antifluorite Mg2Sn (Fm-3m): theory against experiment

### Shear modulus
| source | value | notes |
|---|---|---|
| PET-MAD-S 1.6+D3(BJ) (machine-learned potential) | 33.92 GPa | calculated |
| HSE06 hybrid DFT | 34.5 GPa | calculated |
| PBE+D3 | 24.22 GPa | calculated |
| DFT-LDA | 30.81 GPa | calculated |
| rev-vdW-DF2 | 28.9 GPa | calculated |
| PBE0 | 34.9 GPa | calculated |
| RPBE | 27.1 GPa | calculated |
| GGA-PBE | 26.01 GPa | calculated |
| GGA-PBEsol | 28.85 GPa | calculated |
| BEEF-vdW | 27.7 GPa | calculated |
| r2SCAN meta-GGA | 36.38 GPa | calculated |
| SCAN | 36.1 GPa | calculated |
| revPBE | 27.4 GPa | calculated |
| r2SCAN+D3 | 37.9 GPa | calculated |
| experiment | 34.2 GPa | single crystal, isotropic average of measured single-crystal elastic constants |

### Debye temperature
| source | value | notes |
|---|---|---|
| r2SCAN+D3(BJ) | 352.2 K | calculated |
| AM05 | 304.8 K | calculated |
| SevenNet-0 (machine-learned potential) | 232 K | calculated |
| GGA-PBE | 300.2 K | calculated |
| PBE+D3 | 290.2 K | calculated |
| MACE-MPA-0 (machine-learned potential) | 277.9 K | calculated |
| DFT-LDA | 321.2 K | calculated |
| r2SCAN+rVV10 | 349.7 K | calculated |
| WC | 314.4 K | calculated |
| GGA-PBEsol | 315.8 K | calculated |
| PET-OMAD-S (machine-learned potential) | 277.1 K | calculated |
| MS2 | 303.8 K | calculated |
| r2SCAN meta-GGA | 353.3 K | calculated |
| PET-OMat-S (machine-learned potential) | 255.8 K | calculated |
| experiment | 340 K | from elastic constants, from measured elastic constants |

### Entropy at 300 K
| source | value | notes |
|---|---|---|
| GGA-PBEsol | 103.1 J/(K mol Mg2Sn) | calculated |
| PET-OMAD-S (machine-learned potential) | 108.1 J/(K mol Mg2Sn) | calculated |
| experiment | 101.5 J/(mol K) | standard entropy, 298 K |
| experiment | 24.25 cal/(mol K) | standard entropy, 298 K |